Computed values

compound	symmetry	case	theory	remark	result	measured
WGe	P213	-4.5% uniaxial strain along [111]	SevenNet-l3i5 (machine-learned potential)	-	lowest zone-center optical phonon frequency (negative if imaginary) 52.44 cm⁻¹	-
ZrSi2-type HfGe2(010) deposited on fcc Cu(111), lattice match 3	-	-	r2SCAN+rVV10	-	W_sep 2.95 J/m2; minimum distance across the interface d_min 2.50 Å; ΔΦ (film relative to the substrate) -1.05 eV	-
Li2CuSn	Fm-3m	-	r2SCAN	-	magnetization M 0.0 μB/atom	-
GaZnSr4	P4/mmm, No. 123	-	r2SCAN+rVV10	-	magnetic moment on the zinc atom -0.05 μB; magnetic moment on the gallium atom 0.09 μB	-
Al2Li4SbTe2I3	P-4m2, No. 115	-	HSE06	-	computed smallest valence-to-conduction band separation at the same k-point 2.20 eV	-
Rh2MnSi	Fm-3m	-	r2SCAN	-	ε_2^inter(0.5 eV) 19; ε_2^inter(0.75 eV) 19; ε_2^inter(1 eV) 16; ε_2^inter(1.25 eV) 15; ε_2^inter(1.5 eV) 16; ε_2^inter(2 eV) 15	-
Al8Pd4Y	I4/mmm, No. 139	-	r2SCAN	-	ε_2^inter(0.5 eV) 55; ε_2^inter(0.75 eV) 30; ε_2^inter(1 eV) 32; ε_2^inter(1.25 eV) 31; ε_2^inter(1.5 eV) 27; ε_2^inter(2 eV) 18	-
ZrInCuSe3	Cmcm, No. 63	-	r2SCAN	-	effective hole mass parallel to b 0.27 m_0; effective hole mass along the crystallographic c axis 0.39 m_0; hole mass along the a-axis 0.62 m_0	-
CuPdLaGe2	I-4m2, No. 119	-	r2SCAN	-	λ_e-ph 0.39; proportion of the total e-ph coupling strength λ carried by the three lowest-lying branches 39 %; SC transition temperature (Tc) 0.19 K; superconducting critical temperature T_c (anisotropic calculation) 0.20 K; T_c^McMillan 0.22 K; Tc (Allen-Dynes) 0.22 K	-
VCaF6	C2/m, No. 12	-	r2SCAN+U	-	magnitude of the V quadrupole coupling constant 14.4 MHz; highest nuclear quadrupole resonance frequency of vanadium 3.08 MHz	-
fluorite CaF2(111) deposited on hexagonal Co(0001)	-	-	r2SCAN+rVV10	this method missed its lab check	total (electronic + ionic) out-of-plane dielectric constant of the film 6.92	-
TiCoCuZn	F-43m	-	r2SCAN	-	Zn 3d orbital occupancy per atom 9.9; normalized first moment of the occupied Zn 3d projected density of states about E_F -7.31 eV	-
CdAg2SiSe2S2	C2, No. 5	vacant Ag site, in the growth regime where the defect forms most readily	r2SCAN with HSE06 band edges	-	formation energy for E_F in the middle of the band gap 0.07 eV	-
manganese aluminum boride	P4/mbm, No. 127	-	r2SCAN	-	ε_2^inter(3 eV) 13; ε_2^inter(5 eV) 13	-
BeAl2O4	Pnma	N on O's site	the study of a defect in DD-RSH-CAM (with r2SCAN's lattice and size correction)	-	donor level below the CBM (DD-RSH-CAM) 7.28 eV; defect acceptor level above the VBM (DD-RSH-CAM) 4.33 eV; DD-RSH-CAM energy separation between the deepest defect level and the nearer of the VBM and CBM 4.33 eV	-
MgCaGe2O6	C2/c, No. 15	Mn on the Mg site	r2SCAN with HSE06 band edges	-	(+/2+) level relative to the valence band maximum 1.81 eV; (+/2+) level's depth below the conduction band minimum 3.36 eV; (0/+) level relative to the valence band maximum 2.87 eV; (0/+) level's depth below the conduction band minimum 2.30 eV	-
BiNdO2Br2	P4mm, No. 99	-	r2SCAN	-	cell volume per atom 22 A^3/atom	-
NpCa2Na3Se6	C2/m, No. 12	-	r2SCAN+rVV10	-	magnetization M 0.0 μB/atom	-
CH3Cl3Te	P21/c	-	r2SCAN+rVV10	-	C-site V_zz 3.03 ×10²¹ V/m²; quadrupole asymmetry parameter for carbon 0.04; Te-site V_zz -72.3 ×10²¹ V/m²; quadrupole asymmetry parameter for tellurium 0.13	-
Ca5SrO6(010) surface	C2/m, No. 12	10.3-Å-thick slab	MACE-MPA-0 (machine-learned potential)	-	E_surf 1.5 J/m2	-
ZrVN	P3m1	-	PBEsol+DMFT	-	largest long-lived d-shell local moment in the paramagnetic state 0.262 μB; largest instantaneous d-shell moment m_inst 1.843 μB; m*/m_band 1.294	-
Sc4Sb3Te	Cmmm	-	r2SCAN+rVV10	-	ω_p,mid/ω_p,max (principal values) 0.99; integrated solar absorptance A_sol of an optically flat surface 59 %; daylight transmittance at a film thickness of 200 nm 0.00 %; localised surface plasmon Q factor (−ε_1/ε_2) for 555 nm light 0.00; reflectance (555 nm) 42 %; 555 nm reflectivity contrast between light polarizations 1 points	-
R-3m NaYS2(10-14) on P-3m1 Ba3MgNb2O9(01-11)	-	-	r2SCAN+rVV10 with HSE06 band edges	-	VBO (film relative to the substrate) 1.97 eV; CBO (film relative to the substrate) 0.89 eV	-
yttrium orthovanadate	I41/amd, No. 141	-	LAK	-	cell volume per atom 14 A^3/atom	volume 13.28 Å³/atom (diffraction)